Computed values

HSE06 run on monoclinic TiNb2TaC4 in P2/m, No. 10 finished: electronic DOS in a window of about ±0.2 eV centered on the Fermi energy = 0.258 states/eV per atom
r²SCAN+rVV10 run on tetragonal Co2B(101)/rhombohedral SrZrN2(10-14) interface finished: shortest film–substrate distance = 1.93 Å, interface dipole = 2.16 eV
r2SCAN run on orthorhombic TiPd5 in Cmmm, No. 65 (remark: metallic, and in good metals electrons carry most of the heat) finished: K/μ = 2.68, longitudinal sound velocity = 5.11 km/s, transverse acoustic velocity = 2.55 km/s, vm = 2.86 km/s, ΘD = 347 K, minimum phonon thermal conductivity = 0.94 W/m·K
PET-OMat-S (machine-learned potential) run on monoclinic Ca3Cd2Sb4 in C2/m, No. 12 finished: Voigt–Reuss–Hill shear modulus = 18.72 GPa, Hill-averaged Young's modulus = 47.46 GPa, Poisson's ratio (Voigt–Reuss–Hill average) = 0.267, longitudinal acoustic velocity (polycrystalline average) = 3.337 km/s, S-wave velocity of the polycrystalline material = 1.881 km/s, ΘD (elastic) = 202.7 K
r2SCAN run on monoclinic Pd8Au3 in C2/m, No. 12 finished: palladium 4d density of states at the Fermi energy per eV per palladium atom = 1.40, gold 5d density of states at the Fermi energy per eV per gold atom = 0.34
r2SCAN run on orthorhombic LaPt4Si in Cmcm, No. 63 finished: number of 3p electrons per silicon atom in filled states = 2.7, DOS-weighted average of E − EF over occupied Si 3p states = -5.42 eV
r2SCAN run on low-temperature monoclinic BiPO4 finished: incompressibility = 108 GPa [experimental value: bulk modulus = 117 GPa (high-pressure powder X-ray diffraction)]
r²SCAN with HSE06 band edges run on Nb/BAs(110) (remark: this method failed a lab check: a barrier's change between two contacts on one III–V crystal; this method failed a lab check: a barrier's change between two nitrides or other such compounds on Si or Ge) finished: Schottky barrier height for electrons = 1.24 eV, Schottky barrier height for holes = 0.52 eV
r2SCAN run on tetragonal LiAgCdSnSe4 in I-4, No. 82 finished: shear modulus = 13 GPa, elastic modulus = 35 GPa
r²SCAN+rVV10 with HSE06 band edges run on wurtzite MgSe in P63mc, As on Se's site finished: acceptor ionization energy (0/−) = 1.56 eV, (0/−) acceptor level below the conduction band = 2.13 eV
r²SCAN + SOC run on trigonal Li2ZrF6, electron transport (remark: The electrons are so heavy that they may hop rather than move in bands, which the calculation assumes) finished: Seebeck coefficient S at room temperature and doping concentration 1e+18 cm⁻³ = -823 μV/K, Seebeck coefficient S at room temperature and doping concentration 1e+19 cm⁻³ = -625 μV/K, Seebeck coefficient S at room temperature and doping concentration 1e+20 cm⁻³ = -427 μV/K, Seebeck coefficient S at room temperature and doping concentration 1e+21 cm⁻³ = -234 μV/K
HSE06 run on layered hexagonal MgMoN2 finished: E_f = -0.94 eV per atom
r2SCAN run on orthorhombic Y2In3Sn in Pmm2, No. 25 finished: DOS at EF with SOC = 0.34 per eV per atom
r2SCAN run on monoclinic Fe2Ni2Cu in C2/m, No. 12 finished: reflectance at 450 nm = 59 %, reflectance at 550 nm = 61 %, reflectance at 633 nm = 60 %, reflectance at 650 nm = 61 %
r2SCAN run on LaTaO4 in P2/c finished: energy separation between the two highest valence bands = 0.15 eV
r²SCAN+U run on monoclinic K4CePu3O12 in C2/m, No. 12 finished: ΔE_hull = 47 meV per atom, density = 6.45 g/cm^3
r2SCAN run on Sc2MgPd in P4/mmm finished: CIE L* = 77, a* value = -2, color parameter b* = 8, colour coordinate C* (CIELAB) = 8
r²SCAN+rVV10 run on monoclinic SrBi2O4 in C2/m, No. 12 finished: F_vib(50 K) = 48 meV per atom, F_vib(100 K) = 45 meV per atom, F_vib(200 K) = 29 meV per atom, F_vib(298 K) = 3 meV per atom, F_vib(600 K) = -113 meV per atom, F_vib(1000 K) = -324 meV per atom
PET-OMat-S (machine-learned potential) run on monoclinic Ca2HfTiSb4 in P2/m, No. 10, 1/1 SL finished: volume per atom = 27.4 Å³/atom
r2SCAN run on Sr3CuRhO6 in C2/c, (11-1) surface, ending in Sr over Sr and 2 O finished: specific surface energy = 1.03 J/m2
r²SCAN+rVV10 run on PbFI on Bi2Te2Se finished: interface binding energy = 11.20 meV/Å², interfacial distance = 3.759 Å
r²SCAN+U run on orthorhombic HoVO3 in Pnma, No. 62 finished: E_f = -3.33 eV per atom
r2SCAN run on orthorhombic LaAg4Ga2 in Cmmm, No. 65 finished: number of 5d electrons per lanthanum atom in filled states = 2.1, DOS-weighted average of E − EF over occupied La 5d states = -2.07 eV, number of 4f electrons per lanthanum atom in filled states = 0.1, DOS-weighted average of E − EF over occupied La 4f states = -1.72 eV, number of 4d electrons per silver atom in filled states = 9.8, DOS-weighted average of E − EF over occupied Ag 4d states = -4.93 eV
HSE06 run on monoclinic Ca2(O2)F2 in C2/m, No. 12 finished: calculated energy gap = 4.25 eV